Calculated properties

Compound & Symmetry & Case & lab value & Theory & Remark & Result \\
\hline
NaCaPtH6 & F-43m & - & - & linear response in r²SCAN & - & electron-phonon coupling λ 0.42 \\
ThTl2In & P4/mmm & - & - & DFT-r2SCAN & - & volume 27.3 Å³/atom \\
BeMoO4 & F-43m & - & - & DFT (LDA) & - & calculated smallest direct gap 4.468 eV \\
AsLi6Sb & I41/amd & - & - & an optimally tuned hybrid (PBE-based) & - & tuned share of exact exchange at short range 32.2 %; spread of the Wannier function that it's tuned on 3.91 Å² \\
CsInTe2 & I-42d & - & CsInTe2 (C2/c): volume = 42.56 Å³/atom (293 K, diffraction) & DFT-r2SCAN & - & volume 44.4 Å³/atom \\
HfSSe & P-3m1 & temperature: 300 & - & Boltzmann equation in r²SCAN+D4 & - & mean lattice thermal conductivity at 300 K by the Boltzmann equation in r2SCAN 9.18 W/(m K) \\
InMg3 & I4/mmm & - & - & DFT-r2SCAN & - & density 3.51 g/cm³; energy above competing phases -5 meV/atom; cohesive energy 1.99 eV/atom; states at Fermi level 0.32 per eV per atom \\
zinc-blende GeSi & - & (001) in-plane biaxial strain of -0.5% & Si0.5Ge0.5 (alloy, amorphous): optical gap = 1.43 eV (film, hydrogenated a-Si,Ge:H, about 50 at.% Ge, magnetron sputtered, Tauc plot) & GFN1-xTB (tight binding) & - & calculated band gap 0.30 eV \\
LaCuGa & Pnma & - & - & r²SCAN+rVV10 & - & net moment 0.00 μB/atom \\
zinc-blende InP & - & 4 GPa & InP (F-43m) at ambient pressure: hole mass = 0.56 m_e (300 K) & SCAN & - & hole mass (harmonic mean over directions) 0.183 m_e \\
NH4HPI3 & P-1 & - & - & r²SCAN+D4 & - & volume 21.9 Å³/atom \\
BeLi2Si & P63/mmc & - & - & DFT-PBEsol & - & phonon-limited resistivity at 300 K along the best direction 14.46 μΩ cm; ratio of the highest to the lowest resistivity by direction 3.99; phonon-limited resistivity at 77 K by Ziman's formula 1.13 μΩ cm; rise of the phonon-limited resistivity with temperature at 300 K 0.481 % per K; Drude lifetime of the electrons at 300 K 29.8 fs; plasma energy in PBEsol 2.92 eV \\
Al4Ba & Immm & neutral aluminum monovacancy (4-fold site), biaxially strained by -3% in the (100) plane, supercell of 25 atoms, barium-rich & - & DFT-PBE & - & defect formation energy 0.69 eV \\
LaAu2Tl & Fm-3m & - & - & DFT-PBE & - & volume 24.6 Å³/atom \\
Ba2O6SbTa & R3 & - & - & DFT-r2SCAN & - & volume 16.1 Å³/atom \\
InMnO3 & P63/mmc & - & InMnO3 (hexagonal manganite, P63cm): ordered moment = 3.25 μB (for Mn, 1.5 K, neutron powder diffraction) & DFT-HSE06 & not the ground state & largest spin moment on one atom 3.309 μB \\
BCV3 & Cmcm & - & - & DFT-r2SCAN & - & density 5.80 g/cm³; cohesive energy 6.23 eV/atom; states at Fermi level 0.32 per eV per atom \\
AuCuSn2 & Pnnm & - & - & DFT-PBE & without LO-TO splitting & top optical phonon 196 cm-1 \\
In2PSb & P3m1 & neutral P-on-In antisite (next to 1 P and 3 Sb), 36-atom cell & - & DFT-PBEsol & - & density of states within about 0.4 eV of the Fermi level 0.151 states/eV per atom \\
Br2HfO & Immm & - & - & DFT-HSE06 & - & calculated band gap 3.37 eV \\
Mo2O6Pb & P4/mmm & - & - & r²SCAN, from the optical spectrum & - & plasma energy of the free electrons 4.24 eV \\
AcNi2Sb2 & P4/nmm & - & - & DFT-r2SCAN & - & calculated band gap 0.00 eV \\
BeO4ScY & Pnma & - & - & DFT-r2SCAN & - & density 4.17 g/cm³; energy above competing phases 55 meV/atom; cohesive energy 6.89 eV/atom \\
CsCl-type GaRu & - & +2% biaxial (110) strain at constant perpendicular cell length & - & PET-MAD-S 1.6 (machine-learned potential) & without LO-TO splitting & top optical phonon 202 cm-1 \\
AgAuAl2Te4 & I-4 & - & - & DD-r²SCANH with spin-orbit coupling & - & calculated band gap 1.55 eV \\
layered LiCrO2 & R-3m & double counting: following, kelvin: 600 & - & PBEsol+DMFT at 600 K, paramagnetic & - & paramagnet's gap by DMFT 2.9 eV; paramagnet's largest lasting local moment along one axis by DMFT 2.9 μB; largest instantaneous local moment along one axis by DMFT 3.04 μB \\
Be2O5Sb2 & C2/c & - & - & r²SCAN, of the electrons alone, at long wavelengths & - & refractive index 2.300; birefringence 0.276 \\
AgSn4Te4I & I4/m & - & - & r²SCAN+rVV10 & - & density 6.48 g/cm³; energy above competing phases 34 meV/atom; cohesive energy 3.11 eV/atom \\
MoO6W & Pm & two-dimensional crystal, 2-layer & - & vdW-DF & - & cleavage energy 0.37 J/m2 \\
HRbS2V2 & P4/mmm & - & - & DFT-r2SCAN & - & net moment 0.00 μB/atom \\
F9ScSn3 & R-3 & - & - & DFT-r2SCAN & - & electronic permittivity 2.95 \\
Si2Se3S & Cm & - & - & RPBE+D3 & doubtful: it includes the strain energy of another functional's geometry & energy of formation -0.51 eV/atom \\